DFT results

We ran HSE06 on C14H12F12I2N2 (P-1, No. 2) and found that its theoretical Eg is 5.12 eV.

We ran HSE06 on Sn5(BF4)F9 (P21/c) and found that its theoretical Eg is 4.92 eV.

When Bi2S2Te (I4/mmm, No. 139) is calculated with HSEsol, the theoretical Eg is 0.00 eV.

We ran DD-r2SCANH on TaZrO4F (P222_1, No. 17) and found that its theoretical Eg is 5.87 eV.

When Hf3NiIr2GaAl2 (Amm2) is calculated with r2SCAN, the theoretical Eg is 0.00 eV.

We ran optB88-vdW on ZnPd2Ca2 (C2/m, No. 12) and found that its theoretical Eg is 0.00 eV.

We ran HSE06 on VCrO2Cl2 (Pmm2, No. 25) and found that its theoretical Eg is 3.01 eV.

When Ca7C3N6F8 (C2/m, No. 12) is calculated with DD-RSH-CAM, the theoretical Eg is 7.00 eV.

When BaZrB2O6 (R-3c, No. 167) is calculated with DD-r2SCANH with spin-orbit coupling, the theoretical Eg is 7.73 eV.

We ran vdW-DF-C09 on the (11-20) facet of AuMgBa2 (R3m, No. 160) (t_film = 14.2 Å) and found that its theoretical Eg is 0.00 eV.

When SnTl2Sb2Se6 (P-3, No. 147) is calculated with HSE06, the theoretical Eg is 1.08 eV.

When CuSm2As3O (Pnma, No. 62) is calculated with HSE06 (remark: 4f levels left out), the theoretical Eg is 0.00 eV.

We ran r2SCAN on TaAsTe (Immm, No. 71) and found that its theoretical Eg is 0.00 eV.

We ran PBEsol on Cu3NaSe2 (R-3m, No. 166) and found that its theoretical Eg is 0.00 eV.

We ran r2SCAN on IrRu3Ti4 (Pmmm, No. 47) and found that its theoretical Eg is 0.00 eV.

We ran HSE06 on C10H18O4 (P-1, No. 2) and found that its theoretical Eg is 6.68 eV.

We ran LC-ωPBE on Au2TlCsI4 (I222, No. 23) (cell parameters taken from RbTlAu2I4) and found that its theoretical Eg is 8.43 eV.

When CdNaSbTe3 (P2_1/m, No. 11) is calculated with r2SCAN+rVV10, the theoretical Eg is 1.22 eV.

We ran HSE06 on ScPtAgO4 (Imma, No. 74) and found that its theoretical Eg is 2.37 eV.

When chalcopyrite ZnGeP2 (I-42d) is calculated with PBE0, the theoretical Eg is 2.62 eV. Measurements on it find a band gap of 2.2 eV (chalcopyrite, 298 K).

We ran HSE06 on TiAg2Fr2Se4 (C222, No. 21) and found that its theoretical Eg is 2.15 eV.

When Tl2Te3 (C2/c, No. 15) is calculated with DD-RSH-CAM with spin-orbit coupling, the theoretical Eg is 0.79 eV. Measurements on Tl2Te3 (C2/c) find a band gap of 0.7 eV (single crystal, conductivity and Hall effect).

We ran PBEsol-1/2 on NiNb2O6 (Pbcn) (on the r2SCAN+U structure) and found that its theoretical Eg is 1.35 eV. Experiment gives NiNb2O6 (Pbcn) a band gap of 2.2 eV (columbite-type orthorhombic).

When RbNiPu2S4 (Cmcm) is calculated with HSE06, the theoretical Eg is 0.13 eV.